BaAgGe3 (I4mm) was studied in MACE-MPA-0 (machine-learned potential), where its modulus of rigidity (Hill average) equals 18.94 GPa, its E_VRH equals 50.81 GPa, its C11 equals 72.75 GPa, its C12 equals 44.23 GPa, its C13 equals 41.39 GPa and its C33 equals 80.72 GPa.

Within DFT (PBEsol), MnRu2Li (R-3m, #166) is found to have a total magnetic moment per atom of 0.00 μB/atom.

Within r2SCAN meta-GGA, Sr6Ca2Mg (P42/mnm) is found to have a density of states at the Fermi level of 1.16 per eV per atom.

A Si substitutional on Ga (Si_Ga) in Cu2ScGaO4 (P-3m1, #164) (in the growth that favours it most) was studied in r2SCAN with HSE06 band edges, where its E_form at the VBM (q = +1) equals 1.11 eV and its E_form at the VBM (q = 0) equals 3.57 eV.

SnNi2SeS2 (C2/m, #12) was studied in PET-OMat-S (machine-learned potential), where its ΔE_f equals -0.35 eV/atom.

NaOCN (R3m) was studied in r2SCAN meta-GGA, where its total magnetic moment per atom equals 0.00 μB/atom.

Rh5GaAl4 (P4/mmm) was studied in r2SCAN meta-GGA, where its bulk modulus equals 216 GPa.

A hole trapped by its own lattice distortion in chalcopyrite MgGeSb2 was studied in r2SCAN+rVV10 (remark: no self-trapped carrier was found), where its polaron self-trapping energy equals 0.00 eV.

Zn6S3Se2Te (P3m1, #156) (+1.5% biaxial strain in the (0001) plane) was studied in SevenNet-l3i5+D3(BJ) (machine-learned potential), where its energy difference ΔE with respect to the unstrained lattice equals 3.357 meV/atom and its mean biaxial stress (tension positive) equals 1.597 GPa.

Measurements on unstrained CoPt (P4/mmm) find a net moment of 1.2 μB/atom. CoPt (P-3m1) (+0.5% biaxial strain in the (0001) plane) was studied in DFT-LDA, where its total magnetic moment per atom equals 1.03 μB/atom.

Within HSE06 hybrid DFT, Na2AgP2O7 (C2/c, #15) is found to have a calculated band-gap energy of 2.34 eV.

When Li3P (P63/mmc) is measured, the density is 1.43 g/cm³ (hexagonal) and the bulk modulus is 30 GPa (hexagonal Na3As-type, powder, 300 K, XRD pressure-volume data). Na3As-type trilithium phosphide was studied in r2SCAN meta-GGA, where its shear modulus μ equals 36.2 GPa, its Young's modulus equals 84.0 GPa, its Poisson ratio (ν) equals 0.16, its mass density equals 1.47 g/cm³, its incompressibility K equals 41.1 GPa and its universal elastic anisotropy index equals 0.43.

TaNi2Pd (I4/mmm, #139) was studied in r2SCAN meta-GGA (remark: metallic, and in good metals electrons carry most of the heat), where its K/G equals 2.49, its longitudinal speed of sound equals 5.32 km s⁻¹, its transverse speed of sound equals 2.72 km s⁻¹, its Debye sound velocity v_D equals 3.05 km s⁻¹, its Debye temperature T_D equals 385 K and its minimum lattice contribution to the thermal conductivity equals 1.1 W m-1 K-1.

Within PET-OMAD-S (machine-learned potential), MgSn2S2Se (I4/mmm, #139) is found to have a softest optical mode frequency at q = 0 (negative if unstable) of 27.61 cm-1.

Within r2SCAN+rVV10, CuAsTe3 (Cmc21, #36) is found to have an energy above the hull (EAH) of 56 meV/atom, a cohesive energy of 2.92 eV/atom, a mass density of 6.22 g/cm³ and a formation enthalpy with spin-orbit coupling of 0.028 eV/atom.

K2RbBiF6 (R3, #146) (+1% biaxial strain in the (11-20) plane) was studied in r2SCAN+D3(BJ)-ATM, where its direction-averaged optical dielectric constant equals 2.101 and its static refractive index n(0) averaged over directions equals 1.450.